r²SCAN+rVV10, averaged at 300 K run on Bi2O2S [Pnnm] finished: average effective mass of holes = 1.04 m0
r²SCAN+rVV10 run on RbNi3O4 [P4/mmm] (remark: the magnetic order is undecided) finished: maximum local magnetic moment = 0.98 Bohr magnetons, saturation magnetisation μ_0M_s = 0.29 T, E(lowest non-FM order) − E(FM) = 0.0 meV per magnetic atom
hybrid DFT (HSE06) run on spinel MgSc2Se4 finished: calculated lowest direct bandgap = 2.029 eV [experiment: optical gap = 2.3 eV (a weak edge, below a stronger one near 2.8 eV, at 295 K, from a Tauc plot of absorption, on a powder)]
r²SCAN+rVV10 run on NbS2ICl [Cm] finished: hole effective mass in the heaviest direction = 6.00 m0, VB1–VB2 splitting at the VBM = 0.73 eV, smallest splitting between the lowest and next conduction bands near the conduction band minimum = 0.51 eV, minimum splitting between the top two valence bands near the VBM = 0.49 eV, mean in-plane effective mass of holes mh* = 1.58 m0
r²SCAN, for the best-conducting or the mean polarisation run on RhTe [Fm-3m] finished: lowest plasmon energy for the most conductive or the average polarisation = 7.74 eV
DFT (r2SCAN) run on SnBrF [P21] finished: high-frequency dielectric constant = 4.67
MACE-MPA-0 (machine-learned potential) run on Ga2Ge [I4/mcm] finished: formation energy from the elements = 0.10 eV/atom
r²SCAN+rVV10 run on Pt2SeS [P-4m2] finished: calculated lowest direct bandgap = 0.55 eV
GW (G0W0 from PBE) run on ScAuGe [F-43m] finished: calculated energy band gap = 0.35 eV
DFT-PBE run on CrMnAs2 [P21/m] finished: maximum local magnetic moment = 2.13 Bohr magnetons, saturation magnetisation μ_0M_s = 0.00 T, spin polarization ratio at the Fermi energy (absolute value) = 0.0 %, E(lowest non-FM order) − E(FM) = -14 meV per magnetic atom
hybrid DFT (HSE06) run on NaYF4 [I41/amd] finished: calculated energy band gap = 9.31 eV
DD-r²SCANH with spin-orbit coupling run on AgZr2(PO4)3 [R-3c] finished: lowest direct band-to-band transition energy minus band gap in DD-r2SCANH = 0.00 eV
VASP (PBEsol) run on ZnTe:Na,Cl with 1% ZnSe ([Na] = 10^15.4 cm⁻³, [Cl] = 10^16 cm⁻³, growth temperature 475 °C, anion share 0.45) (remark: an upper limit) finished: log₁₀ solid solubility (cm⁻³) = 10.00
r²SCAN+rVV10 run on TmOCl [R-3m], temperature: 300 finished: lattice thermal conductivity along the most conductive direction at 300 K (dispersion-corrected r2SCAN) = 19.9 W m-1 K-1, isotopically pure average lattice thermal conductivity at 300 K (r2SCAN, BTE) = 13.85 W m-1 K-1, four-phonon scattering fraction for heat-carrying modes at 300 K from the Boltzmann transport equation with r2SCAN = 4 %, cutoff MFP giving half of the total lattice thermal conductivity at 300 K by the BTE with the r2SCAN meta-GGA = 44.5 nm, κ_lat along the a axis at 300 K from the phonon Boltzmann equation in r2SCAN = 19.87 W m-1 K-1, lattice thermal conductivity along the b axis at 300 K (BTE, r2SCAN) = 19.87 W m-1 K-1
DFT (r2SCAN) run on TmPtGa [Pnma] finished: volume per atom = 18.8 Å³/atom
PET-MAD-S 1.6 (machine-learned potential) run on TiWMoC2 [R3m] finished: volume per atom = 11.6 Å³/atom
r²SCAN+rVV10 run on zinc-blende CaO finished: crystal density = 2.65 g/cc, E_coh = 5.53 eV/atom [experiment: CaO (Fm-3m): cohesive energy = 5.46 eV per atom (atomization enthalpy at 298 K, from measured heats, thermochemical cycle); CaO (cubic, Fm-3m): density = 3.34 g/cm³ (298 K)]
DFT-PBEsol run on wurtzite BeS [P63mc] finished: wavenumber of the lowest-lying optical phonon at the Brillouin zone centre (negative if imaginary) = 156.8 cm⁻¹, average κL at 300 K = 149.7 W m-1 K-1, lattice thermal conductivity κ⊥ (normal to c) at 300 K = 153.8 W m-1 K-1, c-axis component of the lattice thermal conductivity tensor at 300 K = 141.4 W m-1 K-1, lattice thermal conductivity (κxx + κyy + κzz)/3 at 300 K with one isotope per element = 162.7 W m-1 K-1
DFT (r2SCAN) run on BeTiO3 [C2/m] finished: formation energy from the elements = -3.11 eV/atom
DFT (r2SCAN) run on Zr2Nb7Cu [R-3m] finished: volume per atom = 18.3 Å³/atom
r²SCAN+rVV10 run on Ra2TiPoO6 [R3m] finished: crystal density = 8.71 g/cc, E_compound − E_competing phases = -1 meV atom⁻¹, E_coh = 5.46 eV/atom
MS2 run on ordered Cd0.5Hg0.5S [P-4m2] finished: hole eff. mass (directional harmonic avg.) = 0.177 m0
DFT-PBEsol run on CaCd2Sb2 [P-3m1] finished: wavenumber of the lowest-lying optical phonon at the Brillouin zone centre (negative if imaginary) = 52.82 cm⁻¹
DFT (r2SCAN) run on CaPdP [P-6m2] finished: net magnetization = 0.00 μB per atom
r²SCAN+rVV10 run on Li2EuBe2Si2 [R-3m] finished: crystal density = 3.53 g/cc, E_compound − E_competing phases = 34 meV atom⁻¹, E_coh = 3.63 eV/atom, density of states at the Fermi energy = 0.53 per eV per atom
DFT (r2SCAN) run on RbPbSb [Imm2], temperature: 600, doping: 20 finished: two-signed S(600 K) = 371 μV/K, p-type power factor along the optimal axis relative to the polycrystalline average = 2.99
rev-vdW-DF2 run on CdGeHf2Cl12 [R-3m] finished: calculated energy band gap = 3.45 eV
r²SCAN+rVV10 run on BaS2 [C2/c] finished: crystal density = 3.82 g/cc, E_compound − E_competing phases = 6 meV atom⁻¹, E_coh = 4.48 eV/atom [experiment: density = 3.84 g/cm³ (YbS2 type, single crystal, X-ray density, X-ray diffraction)]
DFT (r2SCAN) run on ReFeP [Pnma] finished: volume per atom = 11.6 Å³/atom
DFT (r2SCAN) run on NaMn2P2 [I4/mmm] finished: shear modulus G = 33 GPa, tensile modulus = 75 GPa
DFT (r2SCAN) run on PtBeSi [Pnma] finished: hyperbolic window width ΔE = 0.00 eV, metric chroma (C*) = 3, lightness in CIE L*a*b* colour space = 70, redness (a*) = -3, b* value = 2, lowest principal plasma energy = 4.26 eV
DFT (r2SCAN) run on CmPt [Pm-3m] finished: formation energy from the elements = -1.12 eV/atom